Simulation summary

formula  symmetry  system  functional  remark  result  measured
NaH  Fm-3m  -  PBEsol  doubtful  orientation-averaged linear thermal expansion coefficient αL(300 K) 34.91 ppm/°C; Gruneisen gamma at room temperature 1.222; heat capacity at room temperature under constant pressure 35.60 J/(mol K); entropy at 298.15 K 38.08 J/(mol K)  linear thermal expansion coefficient 64 10⁻⁶/K (300 to 673 K), heat capacity 36.39 J/(mol K) (298 K), standard entropy 40 J/(mol K) (298.15 K, evaluated compilation)
hexagonal tripotassium antimonide (K3Sb)  -  temperature: 600  self-consistent phonons (a learned potential corrected by r2SCAN+rVV10, on DFT's structure as the potential relaxed it when warm)  -  lowest static mode wavenumber in the superlattice at 600 K from SCPH using an r2SCAN-corrected machine-learned force field 15 cm⁻¹; SCPH static frequency of the lowest cell-doubling phonon at 600 K with an r2SCAN-corrected MLIP 22 cm⁻¹; static SCPH frequency of the lowest zone-center optical mode at 600 K using an r2SCAN-corrected MLIP 35 cm⁻¹; lattice anharmonicity σ at 600 K calculated by SCPH with an r2SCAN+rVV10-corrected machine-learning force field 0.43; SCPH lattice vibrational free energy at 600 K (r2SCAN-corrected machine-learned force field) -259.2 meV/atom; SCPH vibrational entropy S_vib at 600 K (r2SCAN-corrected potential) 266.0 J/(mol K)  -
Sc2Hf2ZrPt5  Cmcm, #63  -  PET-MAD, by thermodynamic integration  -  uMLIP-predicted melting point 1430 K; melting enthalpy ΔHm from a foundation-model potential 183 kJ/mol; relative volume change upon melting from a universal machine-learning interatomic potential 2.7 %  -
ZrAsTe  P4/nmm, #129  -  PET-MAD, harmonic (on a structure that the potential relaxed and DFT didn't)  -  first phononic band gap edge ratio from a machine-learned interatomic potential (upper/lower, 1 when there is no gap) 1; zero-point energy from a machine-learned potential 25.6 meV/atom; vibrational entropy at 298 K by a learned potential 113.1 J/(mol K); harmonic heat capacity at 298 K by a learned potential 71.7 J/(mol K)  -
LuOCl (lutetium oxide chloride)  P4/nmm, #129  -  PBEsol, harmonic, at constant volume  -  PBEsol harmonic phonon heat capacity CV at 298 K 64.2 J/(mol K)  -
Tb2CdTl3  P3m1, #156  -  PBEsol, quasi-harmonic to first order, at constant pressure, with the electrons' part, if any  -  PBEsol specific heat at constant pressure at room temperature 154.2 J/(mol K)  -
Co4Be3P  P4/mmm, #123  -  PBEsol, harmonic, at constant volume  -  PBEsol harmonic phonon heat capacity CV at 298 K 155.2 J/(mol K)  -
D022 TaNi3  -  -  PET-OMAD-S (machine-learned potential)  -  lowest Γ-point phonon frequency excluding acoustic modes (imaginary reported as negative) 165.7 cm⁻¹; orientation-averaged linear thermal expansion coefficient αL(300 K) 9.867 ppm/°C; basal-plane linear expansion coefficient α⊥ at room temperature 6.465 ppm/°C; CTE ∥ c at room temperature 16.67 ppm/°C; Gruneisen gamma at room temperature 2.048; heat capacity at room temperature under constant pressure 94.64 J/(mol K)  -